{"compound": "Cs3AcNp2Te6", "space_group": "C2/m", "method": "r²SCAN+rVV10", "cohesive energy Ec [eV per atom]": 4.14, "calculated density [g/cm^3]": 6.06}
{"compound": "SrInGaF6", "space_group": "P312", "method": "DFT (r2SCAN)", "In quadrupolar coupling magnitude [MHz]": 7.74, "max. NQR freq. (In) [MHz]": 1.29, "gallium electric field gradient (Vzz) [×10²¹ V/m²]": 0.79, "EFG asymmetry parameter η at the Ga site": 0.00, "Ga quadrupolar coupling magnitude [MHz]": 3.28, "max. NQR freq. (Ga) [MHz]": 1.64}
{"compound": "TlSe-type InGaSe2", "space_group": "I4/mcm", "system": "+2.4% uniaxial strain along [110]", "method": "hybrid DFT (HSE06)", "V/N [Å³/atom]": 26.6}
{"compound": "MoCo3", "space_group": "P-6m2", "experiment": "MoCo3 (P63/mmc): volume 11.69 Å³/atom (diffraction)", "method": "DFT (r2SCAN)", "remark": "doubtful", "V/N [Å³/atom]": 12.1}
{"compound": "Li2WO4", "space_group": "I-42d", "method": "DFT (r2SCAN)", "net magnetization [μB/atom]": 0.00}
{"compound": "Sc3MgC4", "space_group": "Immm", "method": "DFT (r2SCAN)", "intrinsic London penetration depth from r²SCAN, with any correction for spin-orbit coupling [nm]": 77, "clean-limit coherence length (r2SCAN, with any SOC correction) [nm]": 3682, "λ⟨ω²⟩ (r2SCAN, with any SOC correction) [meV²]": 811, "ω_log (r2SCAN, with any SOC correction) [meV]": 32.5, "Jd (clean limit) [MA/cm²]": 0.00}
{"compound": "HfNbMn2", "space_group": "I4/mmm", "method": "DFT (r2SCAN)", "heat of formation [eV per atom]": -0.02}
{"compound": "Ag2MgMn2O6", "space_group": "R-3", "method": "r²SCAN+U", "manganese site moment [μB]": 2.69, "oxygen site moment [μB]": -0.03}